{"formula": "YbRuIrGe2", "sg": "I-4m2", "xc": "r2SCAN", "energy above the ground-state hull [meV/atom]": 0.0, "cohesive energy of the solid [eV atom⁻¹]": 5.37, "density of states at the Fermi level [per eV per atom]": 0.79, "bare electronic specific heat coefficient γ [mJ/(mol K²)]": 9.35, "volumetric mass density [g/cm3]": 11.52, "heat of formation with spin-orbit effects included [eV atom⁻¹]": -0.730}
{"formula": "ZrIrGe", "sg": "P-62m", "xc": "r2SCAN", "energy above the ground-state hull [meV/atom]": 12, "cohesive energy of the solid [eV atom⁻¹]": 6.52, "density of states at the Fermi level [per eV per atom]": 0.58, "bare electronic specific heat coefficient γ [mJ/(mol K²)]": 4.08, "volumetric mass density [g/cm3]": 11.82, "heat of formation with spin-orbit effects included [eV atom⁻¹]": -0.949, "measured": "ZrIrGe (Pnma): Sommerfeld coefficient 8.25 mJ/(mol K²) (from the heat capacity, on a polycrystal)"}
{"formula": "Cd6RhO8", "sg": "Fm-3m", "xc": "r2SCAN", "energy above the ground-state hull [meV/atom]": 30, "cohesive energy of the solid [eV atom⁻¹]": 3.47, "density of states at the Fermi level [per eV per atom]": 0.22, "bare electronic specific heat coefficient γ [mJ/(mol K²)]": 7.8, "volumetric mass density [g/cm3]": 7.45}
{"formula": "TiMnRuRh", "sg": "F-43m", "xc": "r2SCAN", "energy above the ground-state hull [meV/atom]": 56, "cohesive energy of the solid [eV atom⁻¹]": 5.50, "density of states at the Fermi level [per eV per atom]": 0.86, "bare electronic specific heat coefficient γ [mJ/(mol K²)]": 8.12, "volumetric mass density [g/cm3]": 8.98}